DFT results

With HSE06 hybrid DFT, we obtain for monoclinic ordered CoAs₀.₇₅P₀.₂₅ (Pm) a maximum magnitude of the atomic-sphere moment μ(Co) of 1.37 Bohr magnetons.
With HSE06 hybrid DFT, we obtain for tetragonal VMoO₅ (vanadyl molybdate) (P4/n) a maximum magnitude of the atomic-sphere moment μ(V) of 0.69 Bohr magnetons and a maximum magnitude of the atomic-sphere moment μ(O) of 0.10 Bohr magnetons. Experimentally, it has an ordered moment of 0.41 μB (for V, 2 K, neutron powder diffraction).
With HSE06 hybrid DFT, we obtain for triclinic C₁₄H₁₄CuN₈O₁₂ (P1̄) a maximum magnitude of the atomic-sphere moment μ(Cu) of 0.78 Bohr magnetons.
Calculations on monoclinic CrScCa₂O₆ (P2₁/c) with HSE06 hybrid DFT yield a maximum magnitude of the atomic-sphere moment μ(Cr) of 0.92 Bohr magnetons.